{"compound": "Cd₂BaAs₂", "space_group": "No. 194", "experiment": "Cd2BaAs2 (P-3m1): band gap = 0.73 eV (powder, photoluminescence)", "method": "HSE06", "computed energy gap [eV]": 0.60}
{"compound": "silver aluminium oxide (AgAlO₂)", "space_group": "No. 33", "method": "r2SCAN+rVV10", "formation energy [eV atom⁻¹]": -2.12}
{"compound": "Y₄CsSe₅", "space_group": "No. 187", "method": "r2SCAN+rVV10, from the optical spectrum", "Drude plasma frequency [eV]": 2.62}
{"compound": "PbRh₃C", "space_group": "No. 221", "method": "r2SCAN", "formation energy [eV atom⁻¹]": 0.14}
{"compound": "wurtzite cadmium(II) telluride", "space_group": "No. 186", "experiment": "CdTe (F-43m): volume = 34.01 Å³/atom (diffraction)", "method": "RPBE", "average volume per atom [Å^3/atom]": 37.4}
{"compound": "Mg₂NaPBr₂", "space_group": "No. 164", "method": "r2SCAN+rVV10", "ρ_calc [g cm⁻³]": 2.89, "energy relative to the most stable decomposition products [meV/atom]": 37, "cohesive energy per atom [eV atom⁻¹]": 3.21}
{"compound": "GaBP2", "space_group": "P-4m2", "method": "PBEsol", "formation energy [eV atom⁻¹]": -0.20}
{"compound": "HgZnAsO4", "space_group": "P-1", "system": "start: r²SCAN", "method": "GW (G0W0@r2SCAN)", "computed energy gap [eV]": 4.42}
{"compound": "Cu₄Ni₄Th₂P", "space_group": "No. 38", "method": "r2SCAN", "average volume per atom [Å^3/atom]": 14.8}
{"compound": "Li₂As", "space_group": "No. 62", "method": "r2SCAN", "formation energy [eV atom⁻¹]": -0.72}
{"compound": "Zn₂CuCs₃As₃", "space_group": "No. 189", "system": "without spin polarization", "method": "r2SCAN+rVV10", "ρ_calc [g cm⁻³]": 5.14, "cohesive energy per atom [eV atom⁻¹]": 2.58, "total DOS at the Fermi energy [per eV per atom]": 0.205}
{"compound": "La3Tb2Mg3", "space_group": "Pn-3m", "method": "PBE", "ρ_calc [g cm⁻³]": 5.39, "energy relative to the most stable decomposition products [meV/atom]": 84, "total DOS at the Fermi energy [per eV per atom]": 1.62}